| Compound | Symmetry | System | Method | Result | expt. |
|---|---|---|---|---|---|
| NbVPd2 | P4/mmm | - | r²SCAN | volume-specific absorption cross-section σ$_{abs}$/V of a small sphere in H₂O (400–700 nm) 14 μm²/μm³; volume-specific absorption cross-section σ$_{abs}$/V of a small sphere in H₂O (700–1350 nm) 4.0 μm²/μm³ | - |
| beta-quartz GeO$_2$ | #180 | - | GW (G0W0 from HSE06) | theoretical band gap E$_g$ 7.17 eV | GeO2 (rutile, P42/mnm): band gap 4.68 eV (10 K, optical absorption) |
| GaAlBi$_2$ | #160 | Te$_\text{Bi}$ defect (next to 3 Al and 1 Ga), 1 in every 14 substituted | r²SCAN | lattice constant a 4.505 Å; unit cell dimension c 22.11 Å; mean dopant–neighbour distance over the 4 closest atoms 2.796 Å; change in average atomic volume 0.585 % | - |
| Ta$_2$Re | #139 | - | the Boltzmann equation for a metal (r2SCAN, scaled by Ziman's formula, with PBEsol's spin-orbit correction) | ρ$_{ph}$(77 K) from Ziman's formula (r2SCAN, with any SOC correction) 0.86 uOhm cm | - |